{"formula": "Ca₃MnI₈", "sg": "R-3m, rhombohedral", "xc": "r²SCAN+U+rVV10", "avg. Bader vol. (Ca) [Å3]": 14.4, "avg. Bader vol. (Mn) [Å3]": 14.1, "avg. Bader vol. (I) [Å3]": 50.6}
{"formula": "anticotunnite lithium oxide", "case": "uniaxial strain ε = -0.75% along [001]", "xc": "HSE06+BSE", "binding energy of the lowest Q = 0 exciton [eV]": 0.960, "energy of the first bright exciton [eV]": 6.650, "589 nm refractive index with excitonic contributions included": 1.806, "measured": "unstrained Li2O (Fm-3m): refractive index = 1.644 (at 589 nm, handbook value)"}